DFT results

Task: estimate the r2SCAN result for Ag₄P₃Se₄ in P1̄.
Answer: atomic volume 23.5 Å³ per atom

Q: What does MACE-MPA-0 (machine-learned potential) give for pyrochlore Y₂Mo₂O₇ (+2% biaxial strain in the (001) plane)?
A: The atomic volume is 13.1 Å³ per atom.
Experiment gives unstrained Y2Mo2O7 (Fd-3m) a volume of 12.17 Å³/atom (diffraction).

Q: What does r2SCAN give for Zr₃PtAl₃Ge₂ in P6̄2m?
A: The atomic volume is 17.6 Å³ per atom.

Task: estimate the B3LYP result for defect chalcopyrite cadmium indium telluride.
Answer: atomic volume 39.1 Å³ per atom
When it is measured, the volume is 34.10 Å³/atom (diffraction).

Task: estimate the PBEsol result for tetragonal bilayer strontium ruthenate (+2% biaxial strain in the (110) plane) (remark: doubtful).
Answer: atomic volume 13.0 Å³ per atom
Measurements on unstrained Sr3Ru2O7 (I4/mmm) find a volume of 12.96 Å³/atom (diffraction).

Q: What does r2SCAN give for MgAl6O10 in Cm?
A: The atomic volume is 9.3 Å³ per atom.

Task: estimate the GAM result for AgCuAl₂Te₄ in I4̄2m.
Answer: atomic volume 31.4 Å³ per atom

Q: What does r2SCAN give for Ra₂AuScO₄ in P4/mmm?
A: The atomic volume is 18.4 Å³ per atom.